r2SCAN run on triclinic Na6VF12 (space group P-1) finished: magnetization M = 0.0 μ_B/atom
HSE06 run on BaTiO3 (space group Amm2), interstitial Ba (remark: By its imaginary polar vibration the perfect crystal would distort at 0 K, and these numbers are for the undistorted form) finished: full width at half maximum of the emission band at room temperature for hole capture at charge +1 = 0.71 eV
r2SCAN run on Ti6PtSn (space group Pm-3) finished: density = 7.44 g/cm^3, decomposition energy (negative if stable) = 24 meV atom⁻¹, cohesive energy E_c = 5.13 eV per atom, DOS at E_F = 1.00 per eV per atom
r2SCAN+rVV10 with HSE06 band edges run on P63/mmc AlTi4N3(0001) on Pnma BiCuS2(001) (remark: this method failed a lab check: a barrier's change between two metals on one substrate) finished: hole Schottky barrier = 1.14 eV
r2SCAN run on SrCaCu2H6 (space group C2/c) finished: calculated minimum direct band gap = 1.28 eV
r2SCAN run on trigonal NaLaMgH6 (space group P3) finished: E_above_hull = 24 meV atom⁻¹, cohesive energy E_c = 2.75 eV per atom, density = 3.20 g/cm^3
r2SCAN+rVV10 run on a-B60C40 (1.830 g/cc) (remark: a learned potential made the glass) finished: Cahill-Watson-Pohl minimum thermal conductivity at room temperature = 1.7 W/(m K), Cahill–Pohl κ_min in the high-temperature limit = 2.9 W/(m K), longitudinal sound velocity = 11.0 km s⁻¹, shear sound velocity = 6.62 km s⁻¹
r2SCAN+rVV10 run on orthorhombic GeS (space group Pnma), at 300 K finished: size of cubic forces relative to harmonic forces in per cent for classical thermal motion = 18, 4ph percentage of the scattering rate of heat-carrying modes = 9, Wigner coherence term as a percentage of total κ_L = 3
r2SCAN with HSE06 band edges run on rhombohedral barium zirconium borate (space group R-3), interstitial hydrogen atom (H(i)), in the growth regime where the defect forms most readily finished: defect formation energy of the +1 charge state for E_F at the valence band edge = -1.81 eV, defect formation energy of the -1 charge state for E_F at the valence band edge = 5.34 eV
r2SCAN+SOC run on tetragonal BaLaMgRuO6 (space group I-4) finished: MAE/V = 0.11 MJ/m³, magnetic anisotropy ΔE = 0.083 meV per magnetic atom
r2SCAN run on (100) cubic Mg10Ir19B16 surface (space group I-43m), terminated by a half-occupied layer of B over 2 B and 2 Ir finished: electron work function = 4.7 eV
HSE06+SOC run on ZnO/Mg0.0625Cd0.125Zn0.8125O on ZnO(0001) (remark: this method failed a lab check: barrier for holes) finished: valence band offset ΔE_v (positive if lower in Mg0.0625Cd0.125Zn0.8125O) = -0.0423 eV
r2SCAN+D3(BJ) run on orthorhombic HgVS2 (space group Pmc21), alternating spin-up and spin-down (100) planes finished: calculated bandgap energy = 0.0 eV
r2SCAN run on CaFeCoB2 (space group I-4m2) finished: resistivity–mean free path product along the worst axis = 108 ×10⁻¹⁶ Ω m²
r2SCAN run on cubic Tb3Ni6Al2 (space group Im-3m) finished: Al NQCC (absolute value) = 6.90 MHz, frequency of the uppermost Al NQR line = 2.07 MHz
r2SCAN shifted to the HSE06 gap run on orthorhombic Ca2ZnO3 (space group Cmc21) finished: static refractive index n(0) = 1.80, high-frequency relative permittivity = 3.24, real part of the complex refractive index at 589 nm = 1.83, zero-frequency electronic birefringence Δn(0) = 0.027, birefringence value (Δn) at λ = 589 nm = 0.028, Abbe number = 34
PBEsol run on tetragonal Al2Se5 (space group I4/m) finished: bulk elastic modulus = 27 GPa
r2SCAN+U run on NiCoFeF6 (space group P42nm) finished: distance between the nearest nickel and fluorine atoms = 1.99 Å, distance between the nearest cobalt and fluorine atoms = 2.01 Å, distance between the nearest iron and fluorine atoms = 2.02 Å
AM05 run on FeAl (space group Imma), at 4 GPa finished: DOS near E_F (about ±0.2 eV) = 0.910 states/eV per atom, average v_F = 2.491 10⁵ m/s, degree of spin polarisation around E_F = -14.61 %, max. atomic spin moment m_s = 1.549 μ_B [expt.: FeAl (Pm-3m) at ambient pressure: ordered moment 0 μB (for Fe)]
PET-OMAD-S (machine-learned potential) run on orthorhombic La6Cu3Ni (space group Amm2), uniaxial [010] strain of -0.5% (remark: without LO-TO splitting) finished: ω_max(Γ) = 127 cm^-1
HSE06 run on tetragonal LaSnO (space group P4/nmm) finished: calculated bandgap energy = 0.0 eV
r2SCAN+D3(BJ) run on monoclinic ZrSnS2Te2 (space group Pm), two-dimensional structure, thickness of 5 layers (remark: doubtful) finished: cleaving energy = 0.4 J m⁻²
r2SCAN run on monoclinic CuH4P2O6 (space group P21/c) finished: elastic stiffness constant C44 = 18.2 GPa, elastic stiffness constant C55 = 11.9 GPa, elastic stiffness constant C66 = 30.2 GPa, elastic stiffness constant C15 = -9.7 GPa, elastic stiffness constant C25 = -10.7 GPa, elastic stiffness constant C35 = -0.2 GPa
r2SCAN run on tetragonal Mn3Pd12Bi (space group P4/mmm) (remark: metallic, and in good metals electrons carry most of the heat) finished: K/G = 2.98, longitudinal speed of sound = 4.53 km s⁻¹, speed of sound (transverse waves) = 2.18 km s⁻¹, Debye-averaged speed of sound = 2.45 km s⁻¹, characteristic Debye temperature Θ = 293 K, minimum lattice thermal conductivity = 0.80 W/(m K)